Calculated properties

| compound | space group | system | measured | theory | remark | cell volume per atom [A^3/atom] |
|---|---|---|---|---|---|---|
| Al₂SbP | R3m | - | - | r2SCAN meta-GGA | - | 25 |
| IrLaAs | I4₁md | +1% biaxial strain in the (100) plane | - | PET-MAD-S 1.6 (machine-learned potential) | - | 22 |
| C₈H₆Te₂ | P2₁/c | - | - | r2SCAN+D4 | - | 14 |
| BaTh2S5 | P21/c | - | - | r2SCAN+rVV10 | - | 25 |
| Cu₃Te₂Se | P-3m1 | no spin | - | r2SCAN meta-GGA | - | 23 |
| TcNa₂I₆ | R-3 | - | - | r2SCAN+rVV10 | - | 36 |
| IrCuCsCl₆ | P312 | - | - | DFT (PBEsol) | - | 29 |
| CdBaNH | P6₃mc | - | - | DFT-LDA | - | 18 |
| CrSn₂Te₂F₂ | P-4m2 | +3% biaxial strain in the (001) plane | - | DFT (PBEsol) | not the ground state | 23 |
| C₃H₃IO₂ | Cmce | at 0.5 GPa | C3H3IO2 (Cmce) at ambient pressure: volume = 13.97 Å³/atom (213 K, diffraction) | SevenNet-0+D3(BJ) (machine-learned potential) | - | 13 |
| GaNi₂Ba₂ | R-3m | - | - | r2SCAN+rVV10 | - | 28 |
| MgCd2Zn2O5 | F222 | - | - | DFT (PBEsol) | - | 13 |
| SnHgS | Pmn2₁ | - | - | DFT-LDA | doubtful: it relaxed to a cell whose proportions differ from the given one's by over 8% | 25 |
| BiAl₂Cs₂AsH₂ | P3m1 | 2 + 2 superlattice | - | HISS | - | 27 |
| HfFr₄Po₄ | I-42m | - | - | r2SCAN+rVV10 | - | 55 |
| CaAg2Si2 | I4/mmm | +1.2% biaxial strain in the (100) plane | - | vdW-DF-C09 | - | 19 |
| UTlH₂F₈ | P-1 | - | - | r2SCAN+rVV10 | - | 15 |
| NiCo₃Ta₂Si₆ | R3m | at 6 GPa | - | DFT (PBEsol) | - | 13 |
| CaLa2Ga3 | P4/mmm | -1.2% uniaxial strain along [001] | - | BEEF-vdW | - | 27 |
| Al₂₂NaAs₁₃Te₁₄ | F-43m | - | - | HSE06 hybrid DFT | - | 27 |
| PtSiSb | P2₁/c | - | PtSiSb (Pbca): volume = 18.99 Å³/atom (diffraction) | r2SCAN meta-GGA | - | 20 |
| RuPd3 | Pm-3m | - | - | PET-OMat-S (machine-learned potential) | - | 15 |
| AlNb₅Ta₆ | Immm | - | - | r2SCAN meta-GGA | - | 18 |
| NiCuH₃ | Pm-3m | - | - | DFT-LDA | - | 6 |